the lanthanum sulfide La3S4 (space group I-43d) was studied in r²SCANh, where its C33 equals 106 GPa, its C44 equals 26.7 GPa and its C66 equals 26.7 GPa.
Within PBEsol, InAl3PAs3 (space group P3m1) is found to have a C33 of 143.8 GPa, a C44 of 28.87 GPa, a ν_H of 0.284, a calculated Vickers hardness (empirical relation) of 5.375 GPa, an isotropic aggregate V_P of 5.435 km/s and a S-wave velocity of the polycrystalline material of 2.986 km/s.
rock-salt VN (space group Fm-3m) was studied in PBEsol, where its C33 equals 683 GPa, its C44 equals 131 GPa and its C66 equals 131 GPa. In the lab, VN (Fm-3m) shows a C44 of 133 GPa (film, line-focus acoustic microscopy).
Be4B (space group P4/nmm) was studied in LDA, where its C33 equals 335 GPa, its C44 equals 184 GPa and its C66 equals 114 GPa.